We ran r2SCAN+rVV10+SOC on Pb substituting for Sn in Be2Sn2PAs3 in C2 (10% Pb) and found that its calculated largest spacing between adjacent energy levels near the Fermi level is 0.740 eV and its calculated E_gap (HOMO-LUMO) is 0.740 eV.
When Se_Sb in GaAl2P2Sb in Imm2 (substituted fraction x = 1/5) is calculated with r2SCAN, the calculated largest spacing between adjacent energy levels near the Fermi level is 1.373 eV and the calculated E_gap (HOMO-LUMO) is 0.000 eV.
We ran DD-PBE0 on Nb_Zn in zinc-blende ZnS in F-43m (substituted fraction x = 1/16) (remark: doubtful: the moment doesn't fit the electron count, so bands are partly filled on this k-mesh) and found that its calculated largest spacing between adjacent energy levels near the Fermi level is 1.829 eV, its calculated E_gap (HOMO-LUMO) is 0.000 eV, its net magnetic moment of the simulation cell (spin only) is 1.25 μB and its max. atomic spin moment m_s is 0.922 μB. As measured, undoped ZnS (β, F-43m) has a band gap of 3.6 eV (0 K).
When Br_Cl in ThSe2Cl2 in C2/m (substituted fraction x = 1/12) is calculated with HSE06+D3(BJ), the calculated largest spacing between adjacent energy levels near the Fermi level is 1.849 eV and the calculated E_gap (HOMO-LUMO) is 1.849 eV.
We ran DD-RSH-CAM on Al_V^0 in AlVO4 in Pnc2 (24 atoms/cell) and found that its calculated largest spacing between adjacent energy levels near the Fermi level is 2.860 eV, its calculated E_gap (HOMO-LUMO) is 2.860 eV, its net magnetic moment of the simulation cell (spin only) is 2 μB and its max. atomic spin moment m_s is 0.706 μB.
When Hf_i^0 in HfVBr6 in P-31m (24 atoms/cell) is calculated with HSE06+D3(BJ), the calculated largest spacing between adjacent energy levels near the Fermi level is 1.019 eV, the net magnetic moment of the simulation cell (spin only) is 7 μB and the max. atomic spin moment m_s is 2.550 μB.
We ran HSE06+D3(BJ) on Hg_i^0 in HgSe in Pnma (32 atoms/cell) and found that its calculated largest spacing between adjacent energy levels near the Fermi level is 0.383 eV and its calculated E_gap (HOMO-LUMO) is 0.383 eV. In the lab, undoped HgSe (F-43m) shows a band gap of 0.0 eV (zero-gap material).
We ran HSE06 on Se_Te (site 1 of 2) in ordered ZnS0.25Te0.75 in Amm2 (substituted fraction x = 1/12) and found that its calculated largest spacing between adjacent energy levels near the Fermi level is 1.474 eV and its calculated E_gap (HOMO-LUMO) is 1.474 eV.
When Ga_Hg in Cu2HgSiS4 in Pmn2_1 (substituted fraction x = 1/4) is calculated with HSE06, the calculated largest spacing between adjacent energy levels near the Fermi level is 1.304 eV and the calculated E_gap (HOMO-LUMO) is 0.000 eV.
We ran SOGGA on Ta_Hf in Ba4HfO6 in R-3c (substituted fraction x = 1/4) and found that its calculated largest spacing between adjacent energy levels near the Fermi level is 2.922 eV and its calculated E_gap (HOMO-LUMO) is 0.018 eV.
When Ga substituting for Mg in post-perovskite MgGeO3 in Cmcm (1 in 6) is calculated with DD-RSH-CAM (remark: doubtful: the moment doesn't fit the electron count, so bands are partly filled on this k-mesh), the calculated largest spacing between adjacent energy levels near the Fermi level is 3.555 eV, the calculated E_gap (HOMO-LUMO) is 0.000 eV, the net magnetic moment of the simulation cell (spin only) is 0.750 μB and the max. atomic spin moment m_s is 0.398 μB. As measured, undoped MgGeO3 (Pbca) has an optical gap of 5.68 eV (polycrystal, 295 K, diffuse reflectance).
When a neutral O interstitial in SrMnTeO6 in P312 (27-atom cell) is calculated with r2SCAN0, the calculated largest spacing between adjacent energy levels near the Fermi level is 3.865 eV, the calculated E_gap (HOMO-LUMO) is 3.865 eV, the net magnetic moment of the simulation cell (spin only) is 9 μB and the max. atomic spin moment m_s is 2.804 μB.
When N_P (site 4 of 8) in ordered Ga0.625Al0.375P in Cm (substituted fraction x = 1/16) is calculated with HISS, the calculated largest spacing between adjacent energy levels near the Fermi level is 1.743 eV and the calculated E_gap (HOMO-LUMO) is 1.743 eV.
We ran HSE06 on Pd_Cu in Cu2B2S3Se in C2 (substituted fraction x = 1/8) (remark: doubtful: a hybrid seldom loses a moment, so this one has probably kept a false state from its start) and found that its calculated largest spacing between adjacent energy levels near the Fermi level is 1.700 eV, its calculated E_gap (HOMO-LUMO) is 0.000 eV, its net magnetic moment of the simulation cell (spin only) is 0.000 μB and its max. atomic spin moment m_s is 0.000 μB.
When V_N^0 in YInAl2N4 in I-4 (40 atoms/cell) is calculated with HSEsol, the calculated largest spacing between adjacent energy levels near the Fermi level is 1.304 eV, the calculated E_gap (HOMO-LUMO) is 0.756 eV, the net magnetic moment of the simulation cell (spin only) is 1 μB and the max. atomic spin moment m_s is 0.055 μB.
We ran DSH on delafossite AgInO2 in R-3m and found that its calculated largest spacing between adjacent energy levels near the Fermi level is 2.316 eV and its calculated E_gap (HOMO-LUMO) is 2.316 eV. When it is measured, the optical gap is 1.9 eV (optical onset).
We ran r2SCAN on Hf_In (site 1 of 4) in In2GaAs2Sb in Pm (25% Hf substitution) and found that its calculated largest spacing between adjacent energy levels near the Fermi level is 0.312 eV and its calculated E_gap (HOMO-LUMO) is 0.000 eV.
We ran HSE06+D3(BJ) on V_S^0 (site 2 of 5) in Mo4S5SeTe2 in Pm (24 atoms/cell) and found that its calculated largest spacing between adjacent energy levels near the Fermi level is 0.359 eV and its calculated E_gap (HOMO-LUMO) is 0.359 eV.
When H4MnPO5F in P-1 is calculated with HSE06, the calculated largest spacing between adjacent energy levels near the Fermi level is 5.094 eV, the calculated E_gap (HOMO-LUMO) is 5.094 eV and the max. atomic spin moment m_s is 4.460 μB.
We ran r2SCAN on F_H in a sheet of LuHCl (substituted fraction x = 1/8) and found that its calculated largest spacing between adjacent energy levels near the Fermi level is 2.783 eV and its calculated E_gap (HOMO-LUMO) is 0.000 eV.
When Lu incorporated on the Sb sublattice in SnSb2Te4 in R-3m (1 out of 8) is calculated with rVV10, the calculated largest spacing between adjacent energy levels near the Fermi level is 0.470 eV and the calculated E_gap (HOMO-LUMO) is 0.470 eV.
We ran HSE06 on Pd_Cu in velikite (Cu2HgSnS4) (substituted fraction x = 1/10) and found that its calculated largest spacing between adjacent energy levels near the Fermi level is 0.282 eV and its calculated E_gap (HOMO-LUMO) is 0.000 eV. As measured, undoped Cu2HgSnS4 (I-42m) has an optical gap of 0.9 eV (at an unstated temperature).
We ran revPBE0 on RuAl2 in I4/mmm (remark: doubtful) and found that its calculated largest spacing between adjacent energy levels near the Fermi level is 1.189 eV and its calculated E_gap (HOMO-LUMO) is 1.189 eV. In experiments on RuAl2 (Fddd), the band gap is 0.3 eV (polycrystal, 95% dense, Arrhenius fit of resistivity above 500 K).
When V_S^0 (site 3 of 5) in Cd5ZnS5Te in Cm (36 atoms/cell) is calculated with DD-r2SCANH, the calculated largest spacing between adjacent energy levels near the Fermi level is 2.304 eV and the calculated E_gap (HOMO-LUMO) is 2.304 eV.
We ran HSE06+D3(BJ) on Al_Ga (site 4 of 5) in In3Ga5Se6S2 in Pm (substituted fraction x = 1/10) and found that its calculated largest spacing between adjacent energy levels near the Fermi level is 1.640 eV and its calculated E_gap (HOMO-LUMO) is 1.640 eV.
We ran HISS+SOC on V_S^0 (site 3 of 4) in WMo2SnS8 in P-6m2 (48 atoms/cell) and found that its calculated largest spacing between adjacent energy levels near the Fermi level is 0.354 eV and its calculated E_gap (HOMO-LUMO) is 0.354 eV.
When LiAl5O8 in P4_332 is calculated with PBEsol, the calculated largest spacing between adjacent energy levels near the Fermi level is 5.380 eV and the calculated E_gap (HOMO-LUMO) is 5.380 eV.
When Rh_Fe in FeSi4P4 in P1 (substituted fraction x = 1/4) is calculated with LDA, the calculated largest spacing between adjacent energy levels near the Fermi level is 0.915 eV and the calculated E_gap (HOMO-LUMO) is 0.000 eV. As measured, undoped FeSi4P4 (P1) has a band gap of 1.18 eV (powder, diffuse reflectance).
When GeCu2O4 in C2/c is calculated with BLYP (remark: doubtful), the calculated largest spacing between adjacent energy levels near the Fermi level is 0.594 eV.
When Ru_Mg in MgC2 in P4_2/mnm (substituted fraction x = 1/16) is calculated with BLYP, the calculated largest spacing between adjacent energy levels near the Fermi level is 1.708 eV and the calculated E_gap (HOMO-LUMO) is 1.708 eV.
We ran HSE12 on Ba_Sr in Sr4As2Te in Fd-3m (3.12% Ba substitution) (remark: doubtful: differences from other cells or methods may come from unequal k-meshes, smearings or other settings) and found that its calculated largest spacing between adjacent energy levels near the Fermi level is 2.090 eV and its calculated E_gap (HOMO-LUMO) is 2.090 eV.
We ran HSE06 on V_Te^0 (site 3 of 6) in Sc2Te3 in P-1 (40 atoms/cell) and found that its calculated largest spacing between adjacent energy levels near the Fermi level is 1.078 eV and its calculated E_gap (HOMO-LUMO) is 0.000 eV.